First-principles data

formula, space group, case, functional, remark, result, lab value
NbLiO2, "P63/mmc, #194", ε_biax = +0.75% in the (0001) plane, DFT-PBEsol, -, lowest zone-center optical phonon frequency (negative if imaginary) 68.95 cm⁻¹; average κ_L at 300 K 18.66 W/m-K; κ_lat ⊥ c at 300 K 25.69 W/m-K; c-axis phonon thermal conductivity κ_ph at T = 300 K 4.591 W/m-K; mean κ_lat of the monoisotopic crystal at T = 300 K 18.96 W/m-K, -
AuScGe, "P63mc, #186", P = 2.5 GPa, DFT-PBE, -, volume per atom 18.5 Å³ per atom, AuScGe (P63mc) at ambient pressure: volume = 18.34 Å³/atom (diffraction)
Ti2CrO5, "Pmma, #51", -, r²SCAN+U, -, largest atomic magnetic moment 2.87 Bohr magnetons; magnetization 0.00 T; energy of the lowest non-ferromagnetic order relative to the ferromagnetic state -186 meV per magnetic atom, -
FeAgCs2Br6, "P-3m1, #164", -, r²SCAN+rVV10, -, largest atomic magnetic moment 3.93 Bohr magnetons; magnetization 0.00 T; energy of the lowest non-ferromagnetic order relative to the ferromagnetic state -13 meV per magnetic atom, -
PbCd2S3, "I-4m2, #119", -, DFT-PBEsol, doubtful, "orientationally averaged electronic relative permittivity ε_r,∞ 6.734; n_∞ (orientational average) 2.595", -
MoWHfC2, "R3m, #160", -, PET-MAD-S 1.6 (machine-learned potential), -, lowest zone-center optical phonon frequency (negative if imaginary) 90.25 cm⁻¹, -
BN, "P-6m2, #187", ε_biax = -3% in the (0001) plane, HSE03, -, calculated minimum direct band gap 5.831 eV, "BN (hexagonal (layered), P63/mmc): smallest direct gap = 6.42 eV (film, 300 K, photocurrent excitation spectroscopy)"
LiBGeO4, "I-4, #82", P = 1.5 GPa, PET-OMAD-S (machine-learned potential), -, volume per atom 9.9 Å³ per atom, LiBGeO4 (I-4) at ambient pressure: volume = 9.99 Å³/atom (diffraction)